First-principles data

| compound | symmetry | system | measured | theory | remark | result |
|---|---|---|---|---|---|---|
| In4As3P | Pmm2, No. 25 | As_i defect, in the growth limit that most favours this defect | - | r2SCAN+rVV10 with HSE06 band edges | further charges may be stable | formation energy with the Fermi level at midgap 2.75 eV |
| Ta2PdSe4S2 | C2/m, No. 12 | - | - | r2SCAN+rVV10 | - | mean imaginary part of the interband dielectric function from 800 to 2500 nm 4.9 |
| Y2RuGaC | P4/mmm | - | - | DFT-r2SCAN | - | EFG Vzz (Y) -15.0 ×10²¹ V/m²; η of the EFG at Y 0.63; EFG Vzz (Ru) -23.5 ×10²¹ V/m²; η of the EFG at Ru 0.00; absolute value of eQV_zz/h at the ruthenium nucleus 261 MHz; position of the highest-frequency peak in the ruthenium NQR spectrum 78.4 MHz |
| Li5SbS4Cl2 | Amm2 | - | - | DFT-r2SCAN | - | energy above the hull (EAH) 21 meV/atom; cohesive energy 3.40 eV/atom; volumetric mass density 2.46 g cm⁻³; formation enthalpy with spin-orbit coupling -1.330 eV/atom |
| AgAsSe3F6 | C2/m, No. 12 | - | - | r2SCAN+rVV10 | - | energy above the hull (EAH) 0.0 meV/atom; cohesive energy 3.35 eV/atom; volumetric mass density 4.83 g cm⁻³ |
| Co2B | I4/mcm | - | ordered moment = 0.8 μB (tetragonal CuAl2-type, for Co) | vdW-DF2 | - | Co spin moment 1.11 μ_B |
| NbFe2Te3 | P21/m, No. 11 | 2D sheet, 2-layer slab | - | rVV10 | - | energy of cleavage 0.48 J/m^2 |
| YCo4B4 | P42/n | - | - | DFT-r2SCAN | - | magnetic moment 0.00 μ_B/atom |
| Mn5As4 | I4/m, No. 87 | - | - | DFT-r2SCAN | - | electronic density of states at the Fermi level N(EF) 0.52 per eV per atom |
| BaAg2Al3 | P6/mmm, No. 191 | - | - | DFT-r2SCAN | - | imaginary part of the dielectric constant due to interband transitions at 0.5 eV 18; imaginary part of the dielectric constant due to interband transitions at 0.75 eV 20; imaginary part of the dielectric constant due to interband transitions at 1 eV 25; imaginary part of the dielectric constant due to interband transitions at 1.25 eV 40; imaginary part of the dielectric constant due to interband transitions at 1.5 eV 35; imaginary part of the dielectric constant due to interband transitions at 2 eV 20 |
| Hg2SnS2Te | I4/mmm, No. 139 | - | - | SCAN | - | density of states within about 0.2 eV of the Fermi energy 0.274 states/eV per atom |
| Cu3Sn | Cmcm | - | - | DFT-r2SCAN | - | nearest-neighbour spacing d(Cu–Cu) 2.55 Å; Cu–Sn nearest-neighbor distance 2.70 Å |
| Al11O15N | P1, No. 1 | - | - | DFT-r2SCAN | - | pressure derivative of the band gap 40.9 meV/GPa; calculated change in band gap per unit volumetric strain -8.98 eV; bulk modulus B 220 GPa |
| AgBO2 | Cc | N on O's site, site 4a at 0.08 0.04 0.29 | - | DFT-HSE06 | further charges may be stable | E(0/-1) - E_VBM 0.86 eV; E_CBM - E(0/-1) 1.92 eV |
| K2CaPbF6 | P21/c, No. 14 | - | - | DFT-r2SCAN | - | E_form -3.20 eV/atom |
| TiSi3O8 | P3m1, No. 156 | - | - | DFT-r2SCAN | - | E_form -3.06 eV/atom |